Sc7As2Te2 [Imm2, no. 44] by r2SCAN meta-GGA => G 46.1 GPa, elastic modulus (E) 116 GPa, transverse contraction ratio 0.26, D_calc 4.92 g/cc, bulk modulus of elasticity 78.6 GPa, universal elastic anisotropy index 0.36
Mn3Ni12Si [P4/mmm] by r2SCAN meta-GGA => G 100 GPa, elastic modulus (E) 257 GPa, transverse contraction ratio 0.28, D_calc 8.47 g/cc, bulk modulus of elasticity 197 GPa, universal elastic anisotropy index 1.1
YSc3O6 [Ia-3] by r2SCAN+rVV10 => G 80 GPa, elastic modulus (E) 208 GPa
Nb4Ru [R-3m, no. 166] by r2SCAN meta-GGA => G 75 GPa, elastic modulus (E) 201 GPa
La2Pd2Pb [P4/mbm, no. 127] by r2SCAN meta-GGA => G 28.7 GPa, elastic modulus (E) 76.4 GPa, transverse contraction ratio 0.33, D_calc 9.16 g/cc, bulk modulus of elasticity 76.1 GPa, universal elastic anisotropy index 0.08
Cu17Ag23 [P1, no. 1] by r2SCAN meta-GGA => G 28 GPa, elastic modulus (E) 77 GPa
SiB39P40 [P-4, no. 81] by r2SCAN+rVV10 => G 148 GPa, elastic modulus (E) 344 GPa
Co3FeS4 [P-43m, no. 215] by r2SCAN meta-GGA => G 29.6 GPa, elastic modulus (E) 72.7 GPa, transverse contraction ratio 0.23, D_calc 4.13 g/cc, bulk modulus of elasticity 44.8 GPa, universal elastic anisotropy index 0.16
AlVO(BO3) [P21/c, no. 14] by r2SCAN+U => G 100 GPa, elastic modulus (E) 254 GPa
Y2PdCu [P21/m] by r2SCAN meta-GGA => G 26.0 GPa, elastic modulus (E) 70.5 GPa, transverse contraction ratio 0.35, D_calc 6.56 g/cc, bulk modulus of elasticity 79.1 GPa, universal elastic anisotropy index 0.29
ScHfNiSi2 [C2/m, no. 12] by r2SCAN meta-GGA => G 91.2 GPa, elastic modulus (E) 228 GPa, transverse contraction ratio 0.25, D_calc 7.17 g/cc, bulk modulus of elasticity 150 GPa, universal elastic anisotropy index 0.08
TiTaRh2 [P4/mmm, no. 123] by r2SCAN meta-GGA => G 88.3 GPa, elastic modulus (E) 235 GPa, transverse contraction ratio 0.33, D_calc 11.9 g/cc, bulk modulus of elasticity 234 GPa, universal elastic anisotropy index 0.46
Mo2GaN [P-6m2, no. 187] by r2SCAN meta-GGA => G 140 GPa, elastic modulus (E) 353 GPa
Hf6O11(CO3) [P-1] by DFT (PBEsol) => G 66 GPa, elastic modulus (E) 167 GPa
HfTiRuIr [F-43m, no. 216] by r2SCAN meta-GGA => G 37.8 GPa, elastic modulus (E) 107 GPa, transverse contraction ratio 0.42, D_calc 13.5 g/cc, bulk modulus of elasticity 215 GPa, universal elastic anisotropy index 6.0
MgNi6As3P [P-6m2] by r2SCAN meta-GGA => G 43.5 GPa, elastic modulus (E) 120 GPa, transverse contraction ratio 0.38, D_calc 7.41 g/cc, bulk modulus of elasticity 160 GPa, universal elastic anisotropy index 0.16
TiSnO4 [I-4m2, no. 119] by r2SCAN meta-GGA => G 51.6 GPa, elastic modulus (E) 142 GPa, transverse contraction ratio 0.37, D_calc 5.06 g/cc, bulk modulus of elasticity 185 GPa, universal elastic anisotropy index 0.98
Ac2FeAlO6 [P4/nbm, no. 125] by r2SCAN+U => G 108 GPa, elastic modulus (E) 273 GPa
BaCa2Sb2 [P-3m1, no. 164] by r2SCAN+rVV10 => G 18.9 GPa, elastic modulus (E) 47.7 GPa, transverse contraction ratio 0.26, D_calc 3.98 g/cc, bulk modulus of elasticity 32.6 GPa, universal elastic anisotropy index 0.43
Yb4MgPd [F-43m, no. 216] by r2SCAN meta-GGA => G 16.2 GPa, elastic modulus (E) 42.2 GPa, transverse contraction ratio 0.30, D_calc 7.97 g/cc, bulk modulus of elasticity 35.5 GPa, universal elastic anisotropy index 0.15
CaSO4 [Pmn21] by r2SCAN meta-GGA => G 28.0 GPa, elastic modulus (E) 72.9 GPa, transverse contraction ratio 0.30, D_calc 2.95 g/cc, bulk modulus of elasticity 59.1 GPa, universal elastic anisotropy index 0.65 [observed: CaSO4 (Cmcm): bulk modulus = 54.9 GPa (295 K, Voigt-Reuss-Hill average of measured elastic constants); CaSO4 (anhydrite, Cmcm): shear modulus = 33.6 GPa, Young's modulus = 87 GPa, Poisson's ratio = 0.28 (isotropic polycrystal average), density = 2.98 g/cm³ (specific gravity)]
La5Bi3 [P63/mcm] by r2SCAN+rVV10 => G 28.4 GPa, elastic modulus (E) 72.6 GPa, transverse contraction ratio 0.28, D_calc 8.06 g/cc, bulk modulus of elasticity 53.9 GPa, universal elastic anisotropy index 0.10
C16H39NaO6Si3 [R3] by r2SCAN+rVV10 => G 4.6 GPa, elastic modulus (E) 11.6 GPa, transverse contraction ratio 0.27, D_calc 1.28 g/cc, bulk modulus of elasticity 8.2 GPa, universal elastic anisotropy index 1.1
HfZr2Ni4Bi2Sb2 [I-42m, no. 121] by r2SCAN meta-GGA => G 63.7 GPa, elastic modulus (E) 160 GPa, transverse contraction ratio 0.26, D_calc 9.18 g/cc, bulk modulus of elasticity 111 GPa, universal elastic anisotropy index 0.05